| formula | space group | system | functional | remark | result | experiment |
|---|---|---|---|---|---|---|
| Br<sub>2</sub>Cl<sub>4</sub>InLiNa<sub>2</sub> | P1 | -0.8% uniaxial strain along [100] | DFT-r2SCAN | - | lattice constant a 6.660 Å; lattice constant b 6.732 Å; lattice constant c 7.688 Å; density 2.946 g/cm³; mean distance to the nearest neighbour 2.596 Å; shortest distance from Br to its first shell of neighbours 2.637 Å | - |
| selenium(VI) oxide (SeO<sub>3</sub>) | P-42<sub>1</sub>c | - | r²SCAN+D3(BJ) | - | lattice constant a 9.600 Å; lattice constant c 5.073 Å; density 3.608 g/cm³; mean distance to the nearest neighbour 1.642 Å; shortest distance from Se to its first shell of neighbours 1.588 Å; longest distance from Se to its first shell of neighbours 1.593 Å | a = 9.636, c = 5.28 Å (diffraction), density 3.44 g/cm³ (tetragonal, 298 K) |
| CrB-type scandium monosilicide | Cmcm | - | BEEF-vdW | - | lattice constant a 3.984 Å; lattice constant b 9.879 Å; lattice constant c 3.658 Å | a = 3.988, b = 9.882, c = 3.659 Å (powder, experimental cell quoted from ICSD 42946, on the paper's own axes) |
| CdN<sub>3</sub>TaZn | Cm | - | DFT-r2SCAN | - | lattice constant a 5.929 Å; lattice constant b 10.16 Å; lattice constant c 11.19 Å; density 7.897 g/cm³; mean distance to the nearest neighbour 1.997 Å; β of the conventional cell 90.35 ° | - |
| CrCu<sub>7</sub> | Fm-3m | Ni<sub>Cu</sub> center (next to 2 Cr and 10 Cu), 1 in 28 | DFT-r2SCAN | - | lattice constant a 7.249 Å; mean distance from the doped site to its 12 nearest neighbours 2.550 Å; change in volume per atom -0.461 % | - |
| Br<sub>2</sub>IIn | P6<sub>3</sub>/mmc | - | DFT-r2SCAN | doubtful | lattice constant a 5.088 Å; lattice constant c 17.06 Å | - |
| BaLa2O2 | I4/mmm | - | DFT-r2SCAN | - | lattice constant a 4.185 Å; lattice constant c 19.83 Å; density 4.275 g/cm³; mean distance to the nearest neighbour 2.744 Å; shortest distance from Ba to its first shell of neighbours 4.185 Å; longest distance from Ba to its first shell of neighbours 4.185 Å | - |
| MnPt<sub>3</sub> | P4/mmm | +0.8% biaxial strain in the (001) plane | DFT-PBEsol | - | lattice constant a 2.762 Å; lattice constant c 7.582 Å; density 18.39 g/cm³; mean distance to the nearest neighbour 2.667 Å; shortest distance from Pt to its first shell of neighbours 2.636 Å; longest distance from Pt to its first shell of neighbours 2.810 Å | - |